First-principles data

Compound & Space group & Case & Functional & Remark & Volume [Å³/atom] & experiment \\
\hline
tetragonal Zn$_3$RhLa$_4$ & P4/mmm, no. 123 & - & r²SCAN & - & 25.6 & - \\
orthorhombic Co$_2$La$_6$Ca & Immm, no. 71 & - & r²SCAN & - & 31.4 & - \\
orthorhombic GaZn$_2$O$_2$N & Cmc2$_1$, no. 36 & - & HSE06 & - & 11.8 & - \\
triclinic Ru$_4$Mn$_2$Y$_3$ & P$\bar{1}$, no. 2 & - & r²SCAN & - & 17.9 & - \\
SnS2 & R-3m & - & r²SCAN+D3(BJ) & - & 23.2 & - \\
tetragonal AlFe$_8$ & I4/mmm, no. 139 & - & r²SCAN & - & 11.9 & - \\
orthorhombic NiScY$_2$ & Pnma, no. 62 & - & revTPSS & - & 23.7 & - \\
tetragonal Pt$_{12}$Cr$_3$Ta & P4/mmm, no. 123 & - & r²SCAN & - & 15.1 & - \\
tetragonal CuRbTe & P4/nmm, no. 129 & - & r²SCAN+rVV10 & - & 28.5 & - \\
cubic Ag$_3$Pt & Pm$\bar{3}$m, no. 221 & - & TPSS & - & 16.5 & - \\
tetragonal Ga$_3$VZr$_4$ & I4/mcm, no. 140 & - & r²SCAN & - & 18.9 & - \\
C40 tantalum disilicide & - & - & optB88-vdW & - & 14.8 & volume = 14.47 Å³/atom (diffraction) \\
In2GaAsSb2 & P-4m2 & at 6 GPa & PBEsol & - & 27.6 & - \\
monoclinic GdSO$_4$Cl & P2$_1$/c, no. 14 & - & r²SCAN & - & 14.6 & - \\
orthorhombic CBr$_2$Se$_4$ & Pna2$_1$, no. 33 & uniaxial strain ∥ [010]: +1.5% & r²SCAN+D3(BJ) & doubtful: it relaxed to a cell whose proportions differ from the given one's by over 8% & 27.2 & unstrained CBr2Se4 (Pna21): volume = 26.82 Å³/atom (diffraction) \\
monoclinic FeCu$_7$La$_6$Sr$_2$O$_{20}$ & Pm, no. 6 & - & r²SCAN+U & - & 12.5 & - \\
orthorhombic Mo$_4$Ti$_3$Ta & Pmm2, no. 25 & - & HSEsol & - & 15.9 & - \\
rhombohedral USc$_3$Tl$_3$S$_8$ & R$\bar{3}$m, no. 166 & - & r²SCAN+rVV10 & - & 25.0 & - \\
IrSe2 & Pnma & - & vdW-DF3-opt2 & - & 19.9 & volume = 19.35 Å³/atom (diffraction) \\
tetragonal scandium orthotantalate & I4$_1$/a, no. 88 & - & MACE-MPA-0 (machine-learned potential) & - & 11.2 & - \\
trigonal Sn$_2$Ge$_9$Pb & P3m1, no. 156 & - & PBEsol & - & 26.2 & - \\
tetragonal CoK$_5$SeO$_2$ & P4/mmm, no. 123 & - & MACE-MPA-0 (machine-learned potential) & - & 27.9 & - \\
trigonal AgBa$_2$Na$_3$Te$_4$ & P$\bar{3}$m1, no. 164 & - & r²SCAN+rVV10 & - & 34.6 & - \\
TaSi2C3 & P3m1 & -1% uniaxial strain along [0001] & r²SCAN & - & 11.6 & - \\